For astatine (At), the ionization energy is 9.32 eV. Indium (In) has an ionization energy of 5.79 eV. In the gas phase, niobium (Nb) has an ionization energy of 6.76 eV as a free atom. The ionization energy of lead (Pb) is 7.42 eV. For germanium (Ge), the ionization energy is 7.90 eV. The ionization energy of copper (Cu) is 7.73 eV. Vanadium (V) has an ionization energy of 6.75 eV. In the gas phase, ytterbium (Yb) has an ionization energy of 6.25 eV as a free atom. The ionization energy of sulfur (S) is 10.36 eV. For calcium (Ca), the ionization energy is 6.11 eV.